Computed values

LiLa2NbO6 [P21/c], at 300 K
functional: r2SCAN
phononic part of the thermal conductivity: 2.0 W/(m·K)
phonon thermal conductivity of the isotopically pure crystal: 2.0 W/(m·K)
lattice thermal conductivity at a grain size of 100 nm: 1.7 W/(m·K)
lattice component of thermal diffusivity: 0.77 mm²/s
C$_V$ per unit volume: 2.60 MJ/(m³ K)
C$_v$-weighted anharmonic phonon linewidth as % of frequency: 5.4

Al1 Ga2 Sr2 [Immm]
functional: PBEsol
atomic volume: 26.9 Å^3/atom

α-YSF [P4/nmm]
functional: r2SCAN
remark: without LO-TO splitting
highest-frequency Γ mode without LO–TO splitting: 367 cm-1

BiSBr (bismuth sulfobromide) [P3m1]
functional: r²SCAN+D3(BJ)
remark: without LO-TO splitting
highest-frequency Γ mode without LO–TO splitting: 259 cm-1
experimental value: BiSBr (Pnma): highest zone-centre phonon 286.7 cm⁻¹ (Raman spectroscopy)

HfGeO$_4$ (hafnium germanate) [I4$_1$/amd], n-type conduction
functional: HSE06 + SOC
highest power factor normalised by the relaxation time at 300 K: 2.8 ×10¹⁰ W/(m K² s)
highest power factor normalised by the relaxation time at 600 K: 7.7 ×10¹⁰ W/(m K² s)
highest power factor normalised by the relaxation time at 900 K: 14 ×10¹⁰ W/(m K² s)

Pd2GeSi [P4mm]
functional: WC
formation energy: -0.48 eV atom⁻¹

Al1 Ca1 O6 Te1 [P$\bar{3}$1c]
functional: r2SCAN
density of states at the Fermi level with spin-orbit coupling: 0.54 per eV per atom

Hf3 N2 O3 [Cm], manganese dopant on a hafnium site, crystallographic site 2a located at 0.73, 0, 0.88
functional: r²SCAN with HSE06 band edges
zero-phonon line energy E$_{ZPL}$ for capture of a hole by the defect with charge -2: 2.64 eV
relaxation energy E$_{rel}$ (hole capture, initial charge -2): 0.94 eV
⟨ħω⟩ (h⁺ capture, initial q = -2): 58 meV
Huang–Rhys factor (lower bound) for hole capture in the -2 charge state: 16.1
classical barrier ΔE$_b$ for non-radiative hole capture in the -2 charge state: 0.77 eV
emission peak energy for radiative hole capture in charge state -2: 1.70 eV

amorphous Zr50Mo39Ni11
functional: r2SCAN
remark: a learned potential made the glass
mass density (ρ): 7.893 g/cc
CN_avg: 12.547
avg. bond length: 3.015 Å
formation energy E$_f$: 0.071 eV atom⁻¹

Br2 Fe2 I6 Ni1 [P$\bar{3}$]
functional: r²SCAN+U+rVV10
V$_{zz}$ at the I nucleus: 38.7 ×10²¹ V/m²
EFG asymmetry parameter η at the I site: 0.79
unsigned quadrupole coupling constant (QCC) of I: 643 MHz
highest I NQR frequency: 176 MHz
V$_{zz}$ at the Br nucleus: 21.1 ×10²¹ V/m²
EFG asymmetry parameter η at the Br site: 0.00

Bi4 Pt3 [C2/m]
functional: r²SCAN+rVV10
bulk modulus: 90 GPa

Pt(111)–CdF$_2$(111) (fluorite type) interface
functional: r²SCAN+rVV10
separation between the metal and substrate slabs: 2.31 Å

Ag1 B1 F6 Pd1 [P1]
functional: r2SCAN
maximum Pockels coefficient r$_{max}$: 32.9 pm/V
maximum electro-optic figure of merit n³r: 206 pm/V
largest electro-optic n³r normalised to the permittivity along the field: 31.8 pm/V

GeS (germanium monosulfide) [P2$_1$/m], fluorine dopant on a sulfur site, in the growth regime where the defect forms most readily
functional: r²SCAN+rVV10 with HSE06 band edges
remark: The perfect crystal gains by a distortion that a defect or a carrier set off in another calculation, so it is probably unstable at 0 K, and these numbers are for the undistorted form
defect formation energy at mid-gap: 1.07 eV

Ni3CoO6 [P-1]
functional: r2SCAN
site magnetic moment (max.): 1.26 Bohr magnetons
spontaneous magnetization: 0.40 T
spin polarization ratio at the Fermi energy (absolute value): 100 %
energy change from FM to the most stable non-FM ordering: 14 meV per magnetic atom

In3GaAs4 [P-4m2], -0.75% biaxial strain in the (110) plane
functional: PET-OMAD-S (machine-learned potential)
lowest optical-branch frequency at the BZ center (negative for an imaginary mode): 45.09 cm-1